| compound | space group | case | method | remark | result | experimental value |
|---|---|---|---|---|---|---|
| Cs2SiOSe2 | C2/m | - | HSE06 | - | calculated E_g 3.9 eV | - |
| Ga2ZnGeP4 | I-4, tetragonal | - | r2SCAN | - | mean atomic volume 20 Å³ per atom | - |
| As3BN4 | P-43m, cubic | - | r2SCAN | - | wavenumber of the lowest-lying optical phonon at the Brillouin zone centre (negative if imaginary) -262.2 1/cm | - |
| 1T-HfS2 | - | W(Hf) | r2SCAN+rVV10 with HSE06 band edges | - | FWHM at 300 K of the luminescence from electron capture by a centre of charge +1 0.36 eV | - |
| NaLiSe2 | P-6m2 | - | HISS | doubtful | calculated minimum direct band gap 1.681 eV | - |
| CuLaMgP2 | P3m1, trigonal | biaxial ε_∥ = -2.4%, (11-20) plane | r2SCAN | - | ε_zz (z normal to the (11-20) plane) 1.645 % | - |
| WTaSi4 | P4/nmm, tetragonal | - | r2SCAN | - | density 9.48 g/cm^3; energy of cohesion 6.11 eV atom⁻¹; density of states at the Fermi energy 0.176 per eV per atom | - |
| karrooite (MgTi2O5) | Cmcm | on the r2SCAN structure | r2SCAN with independent particles and HSE06's gap, where absorption reaches 1 per μm | by direct transitions alone, 0.14 eV above the indirect gap | calculated optical band gap energy 4.62 eV | band gap = 3.6 eV (298 K) |
| In4Bi3S10 | P-1, triclinic | Br(S), atomic position 2i: 0.37, 0.52, 0.9 | r2SCAN with HSE06 band edges | - | (+/−) charge transition level above the VBM 1.36 eV; (+/−) charge transition level below the CBM 0.22 eV | - |
| Co2Rb3H9 | P6_3/mmc, hexagonal | - | r2SCAN | - | energy above hull (E_hull) 0.0 meV/atom; energy of cohesion 2.57 eV atom⁻¹; density 3.06 g/cm^3 | - |
| GaCu2Sc | P6_3/mmc, hexagonal | - | r2SCAN | - | average atomic basin volume of scandium from Bader analysis 11.0 Å^3; average atomic basin volume of copper from Bader analysis 16.1 Å^3; average atomic basin volume of gallium from Bader analysis 17.3 Å^3 | - |
| ZnMg2Te3 | Cc, monoclinic | small hole polaron | r2SCAN+rVV10 | no self-trapped carrier was found | polaron self-trapping energy 0.00 eV | - |
| AlGaLa2O6 | P2_1/c, monoclinic | temperature: 300 | Boltzmann equation in r2SCAN | - | average lattice thermal conductivity at 300 K (r2SCAN) 5 W/(m K); lattice thermal conductivity along the least conductive direction at 300 K (BTE, r2SCAN) 4.41 W/(m K); r2SCAN Boltzmann-transport lattice thermal conductivity anisotropy (highest/lowest direction) at 300 K 1.30; r2SCAN BTE mode-averaged phonon linewidth normalized by frequency at 300 K 2.74 %; relative coherence contribution to the lattice thermal conductivity at 300 K (BTE, r2SCAN) 15.99 % | - |
| KSrB5O9 | P21/c | - | r2SCAN | - | linear pressure coefficient of E_g 142 meV/GPa; calculated band gap volume deformation potential -6.36 eV; calculated V(∂E_g^dir/∂V) -6.68 eV; bulk modulus 44.8 GPa | - |
| BiAgP2S6 | P-1, triclinic | - | HSE06, corrected for spin-orbit coupling | it relaxed far from the starting structure | ΔH_f -0.3 eV atom⁻¹ | - |
| HfCu2NaCl8 | P-1, triclinic | - | HSE06 | - | calculated monolayer bandgap E_g 0.99 eV | - |
| CaSc3B4O12 | R32, rhombohedral | - | r2SCAN | - | net magnetization 0.1 μB per atom | - |
| AlCu4Sc5 | P4/mmm, tetragonal | uniaxially strained by +4.5% along [100] | HISS | - | calculated E_g 0.0 eV | - |
| HgCu2GeTe3S | Cm, monoclinic | (20-1) slab | r2SCAN | - | γ_surf 0.3 J m-2 | - |
| RbNa2HgF8 | P-1 | - | r2SCAN | - | V_zz(Rb) -4.94 ×10²¹ V/m²; rubidium electric field gradient (EFG) asymmetry parameter 0.68; Rb quadrupolar coupling constant C_Q (absolute value) 15.9 MHz; highest Rb NQR frequency 8.57 MHz; V_zz(Na) 1.17 ×10²¹ V/m²; sodium electric field gradient (EFG) asymmetry parameter 0.19 | - |
| Ti2PBi | P63/mmc | Te substituting for P, 1 in 8 | SevenNet-0 (machine-learned potential) | - | substitutional energy 1.0 eV | - |
| PtRh2 | Pnma, orthorhombic | - | r2SCAN | - | compression modulus 281 GPa | Rh0.66Pt0.33 (fcc solid solution, Fm-3m): bulk modulus = 259 GPa (300 K, synchrotron XRD in diamond anvil cell) |
| SnMgAsP | I2_12_12_1, orthorhombic | - | r2SCAN and r2SCAN+rVV10 | signs depend on the cell's orientation | ionic Pockels tensor component r63^ion 0.70 pm/V; ionic Pockels tensor component r41^ion 0.55 pm/V; ionic Pockels tensor component r52^ion 0.72 pm/V | - |
| ZnPtSb | F-43m, cubic | - | r2SCAN | - | elastic modulus c11 149 GPa; elastic modulus c12 109 GPa; elastic modulus c44 28.5 GPa | - |
| Ga9Pd2Y3 | Immm, orthorhombic | - | r2SCAN | - | orbital-resolved DOS at E_F for Y 4d (eV⁻¹ per Y atom) 0.35; orbital-resolved DOS at E_F for Pd 4d (eV⁻¹ per Pd atom) 0.14; orbital-resolved DOS at E_F for Ga 4s (eV⁻¹ per Ga atom) 0.037; orbital-resolved DOS at E_F for Ga 4p (eV⁻¹ per Ga atom) 0.099 | - |
| Mg2SrSb2O8 | R-3, rhombohedral | - | HSE06 | - | electron effective mass m* 0.39 m_0 | - |
| α-MnNaO2 | C2/m, monoclinic | - | r2SCAN | - | ⟨μ_spin(Mn)⟩ including induced moments 3.94 μ_B | - |
| Sn2Rh5La | Immm, orthorhombic | - | r2SCAN | - | V_zz(La) 6.42 ×10²¹ V/m²; lanthanum electric field gradient (EFG) asymmetry parameter 0.73; La quadrupolar coupling constant C_Q (absolute value) 32.0 MHz; highest La NQR frequency 6.46 MHz; V_zz(Sn) 10.2 ×10²¹ V/m²; tin electric field gradient (EFG) asymmetry parameter 0.17 | - |
| BaSe3 | Aea2, orthorhombic | - | PET-OMAD-S (machine-learned potential) | - | ΔH_f -1.0 eV atom⁻¹ | - |
| Ce(AsO4)Br | C2/m | - | r2SCAN shifted to the HSE06 gap | - | calculated onset–gap separation (E_onset − E_gap) 0.14 eV; direct optical absorption onset E_onset at 10 μm⁻¹ 1.79 eV; absorption coefficient at 589 nm from direct transitions 15 per μm; theoretical maximum power conversion efficiency of a 0.5 μm thick solar cell from direct absorption 28.9 % | - |
| Er3Cu4Si4 | Immm | - | r2SCAN | - | Δa/a (%) per 1% ΔV/V 0.31; relative change in lattice constant b (%) for a volume expansion of 1% 0.35; percentage change in lattice constant c for a volume change of 1% 0.33 | - |
| MgFe2MnN | P4/mmm, tetragonal | - | LDA | - | net magnetization 0.5 μB per atom | - |